Cu3Se2O6Cl2 (space group C2/m) was studied in r2SCAN+rVV10, where its volume equals 15.0 Å³ per atom. Experiment gives it a volume of 15.19 Å³/atom (292 K, diffraction).
CoV5P6O24 (space group P1) was studied in r2SCAN+U, where its bulk-to-shear modulus ratio equals 3.46, its longitudinal sound velocity vL equals 7.48 km/s, its vt equals 3.42 km/s, its mean sound speed equals 3.85 km/s, its Debye temperature equals 502 K and its lower limit of lattice thermal conductivity equals 1.5 W/(m·K).
SnScCuSeS2 (space group Cmcm) was studied in r2SCAN, where its mean Bader atomic volume of copper equals 12.5 Å3, its mean Bader atomic volume of scandium equals 10.4 Å3, its mean Bader atomic volume of tin equals 21.9 Å3, its mean Bader atomic volume of selenium equals 26.9 Å3 and its mean Bader atomic volume of sulfur equals 25.9 Å3.
Ag3MgCa2 (space group P-3m1) was studied in r2SCAN, where its maximum ρλ over the transport axes equals 16.2 ×10⁻¹⁶ Ω m².